Calculated properties

monoclinic CrS | vdW-DF2 | cell parameter a: 4.137 angstrom | b: 5.953 angstrom | unit-cell parameter c: 6.319 angstrom | β: 106.13 degrees
Hg6SSe5 [P1], P-for-Se substitution (site 5 of 5), 1-in-10 replacement | r²SCAN | cell parameter a: 4.306 angstrom | b: 7.486 angstrom | unit-cell parameter c: 11.45 angstrom | average distance from the dopant site to its 4 nearest neighbors: 2.462 angstrom | relative change in mean atomic volume: -1.564 %
C3H5N9 [P-1], -2% biaxial strain in the (001) plane | HSE06+D3 | cell parameter a: 4.790 angstrom | b: 5.762 angstrom | unit-cell parameter c: 12.36 angstrom | crystallographic density D_x: 1.694 g cm⁻³ | average nearest-neighbor distance: 1.186 angstrom | minimum distance from N to its nearest neighbors: 1.018 angstrom
PdTeI2 [P21/m] | r2SCAN+D3(BJ) | cell parameter a: 7.008 angstrom | b: 4.026 angstrom | unit-cell parameter c: 9.347 angstrom | crystallographic density D_x: 6.575 g cm⁻³ | average nearest-neighbor distance: 2.787 angstrom | conventional-cell β: 110.9 degrees
alpha-Zn3P2 [P42/nmc], As-for-P substitution (site 2 of 3), 1-in-16 replacement | r²SCAN | cell parameter a: 8.052 angstrom | unit-cell parameter c: 11.35 angstrom | average distance from the dopant site to its 4 nearest neighbors: 2.410 angstrom | relative change in mean atomic volume: 0.624 %
TiAl3-type Pd3In | r²SCAN | cell parameter a: 4.121 angstrom | unit-cell parameter c: 7.566 angstrom; vs experimental value: a = 4.1, c = 7.476 Å
V3Ga2 [P4/mbm] | r²SCAN | cell parameter a: 6.545 angstrom | unit-cell parameter c: 3.262 angstrom | crystallographic density D_x: 6.947 g cm⁻³ | average nearest-neighbor distance: 2.456 angstrom | smallest interatomic separation: 2.412 angstrom
epsilon-Fe, +3% strain applied along the [1-100] axis | r²SCAN | cell parameter a: 2.484 angstrom | unit-cell parameter c: 3.824 angstrom | crystallographic density D_x: 9.249 g cm⁻³ | average nearest-neighbor distance: 2.379 angstrom | minimum distance from Fe to its nearest neighbors: 2.379 angstrom | maximum first-shell Fe–neighbour separation r_max: 2.484 angstrom; vs experimental value: unstrained Fe (bc cubic, Im-3m): density = 7.86 g/cm³ (293 K)